LaAgSb2 (P4/nmm): calculated and measured properties

### Debye temperature
| source | value | notes |
|---|---|---|
| PET-OMAD-S (machine-learned potential) | 214.5 K | calculated |
| PET-OMat-S (machine-learned potential) | 228.3 K | calculated |
| DFT (PBEsol) | 238.3 K | calculated |
| experiment | 260 K | layered tetragonal Sb-square-net structure, single crystal, calorimetric, relaxation calorimetry |